First-principles data

Task: estimate the PBE force theorem, mean field result for BaMn₂N₂ in I4/mmm (transition: Néel).
Answer: mean-field Néel temperature by the force theorem 2154 K

Task: estimate the r²SCAN result for Na4CoO4 in Cmcm.
Answer: energy of formation -1.4 eV/atom

Task: estimate the r²SCAN result for CaPtSi in P2₁3.
Answer: density 6.85 g/cm³, energy above competing phases -46 meV/atom, cohesive energy 5.22 eV/atom and states at Fermi level 0.18 per eV per atom

Q: What does r2SCAN+U give for K₃CoF₆ in P2/m?
A: The net moment is 0.0 μB/atom.

Q: What does r²SCAN give for NaMgSb in F4̄3m?
A: The density is 3.36 g/cm³, the energy above competing phases is 68 meV/atom and the cohesive energy is 2.37 eV/atom.

Q: What does HSE give for β-SrCN₂?
A: The calculated least direct gap is 5.42 eV.

Q: What does r2SCAN+rVV10 give for Zr2(CN2)N2 in P-3m1 (remark: without LO-TO splitting)?
A: The top optical phonon is 2106 cm-1.

Q: What does r²SCAN give for LiScGe in P6₃mc?
A: The shear modulus is 62 GPa and the Young's modulus is 145 GPa.

Q: What does r2SCAN+rVV10, from the optical spectrum give for rock-salt GaTe in Fm-3m?
A: The plasma energy of the free electrons is 7.76 eV.

Task: estimate the HSE06@PBE result for the (112̄0) CsBiF₆ surface in R3̄ (film 12.4 angstroms in thickness).
Answer: calculated smallest direct gap 5.015 eV

Task: estimate the r²SCAN result for zinc-blende ZnSe in F-43m.
Answer: volume 23 Å³/atom
As measured, it has a volume of 22.76 Å³/atom (diffraction).

Task: estimate the GGA-PBE result for Rh2P in Fm-3m.
Answer: energy of formation -0.8 eV/atom

Q: What does r²SCAN give for NiMnVO4 in Imma?
A: The density is 5.11 g/cm³ and the cohesive energy is 5.46 eV/atom.

Q: What does GGA-PBE give for CaIBr in I4/m?
A: The volume is 43 Å³/atom.

Q: What does r²SCAN give for RhBO₃ in P6₃/m?
A: The electronic permittivity by r2SCAN is 5.53.

Q: What does GGA-PBEsol give for cubic BP (uniaxial strain ε = +0.8% along [001])?
A: The Poisson's ratio (Hill average) is 0.132, the longitudinal speed of sound in a polycrystal is 11.31 km/s, the transverse speed of sound in a polycrystal is 7.364 km/s and the elastic Debye temperature is 1062 K.
Experimentally, unstrained BP (F-43m) has a Poisson's ratio of 0.15 (polycrystal, derived from nanoindentation modulus and X-ray bulk modulus) and a Debye temperature of 985 K.

Q: What does HSE give for the (001) K2NiF4-type Sr₂VO₄ surface (film 18.8 angstroms in thickness)?
A: The largest spin moment on one atom is 0.812 μB.

Q: What does HSE give for Li2SrBeF6 in P1?
A: The energy of formation is -3.4 eV/atom.

Task: estimate the r²SCAN result for W (-2% equibiaxial strain in (111)).
Answer: phonon-limited resistivity at 300 K 5 μΩ cm
In experiments on unstrained W (bcc, Im-3m), the resistivity is 5.6 μΩ cm (298 K).

Task: estimate the GGA-PBE result for HfSiO₄ in I4₁/amd.
Answer: volume 11 Å³/atom
As measured, it has a volume of 10.73 Å³/atom (diffraction).

Q: What does r²SCAN give for Cr5GaSi2 in I4/mcm?
A: The energy of formation is -0.1 eV/atom.

Q: What does r2SCAN+rVV10 give for PbInSnTe₃ in P3m1?
A: The net moment is 0.0 μB/atom.

Task: estimate the MACE-MPA-0 (machine-learned potential) result for YGa₅Al₂O₁₂ in R3.
Answer: lowest optical phonon at the zone centre (negative if imaginary) 115.9 cm⁻¹

Q: What does r2SCAN+rVV10 give for LiMgI₃ in C2/m?
A: The energy of formation is -1.2 eV/atom.

Task: estimate the GGA-PBE result for rock-salt SrSe in Fm3̄m (uniaxial strain ε = -0.75% along [001]) (remark: doubtful).
Answer: mean electron mass 0.36 m_e

Q: What does AM05 give for 15R-SiC in R3m (+0.5% equibiaxial strain in (0001))?
A: The hole mass (harmonic mean over directions) is 0.617 m_e.
Measurements on unstrained SiC (α, hexagonal, P63mc) find a hole mass of 1 m_e.

Task: estimate the r2SCAN+rVV10 result for KRuO₃ in R3̄.
Answer: density 4.37 g/cm³ and cohesive energy 4.60 eV/atom

Task: estimate the r²SCAN result for KPt₂P in P6₃/mmc.
Answer: density 8.47 g/cm³, energy above competing phases 119 meV/atom, cohesive energy 4.26 eV/atom and states at Fermi level 0.44 per eV per atom

Task: estimate the GW (G₀W₀@PBE) result for YAlN₂ in P3m1 (+1.5% equibiaxial strain in (0001)).
Answer: calculated smallest direct gap 3.078 eV

Q: What does r²SCAN give for Pt₂ZnBi₂ in Immm?
A: The volume is 21 Å³/atom.

Q: What does r²SCAN give for Fe2Mo3N6 in Cm?
A: The calculated least direct gap is 0.70 eV.

Task: estimate the GGA-PBE result for the (11-20) surface of Cs2HF in R-3m (6.6 Å film).
Answer: surface ionization energy 3.1 eV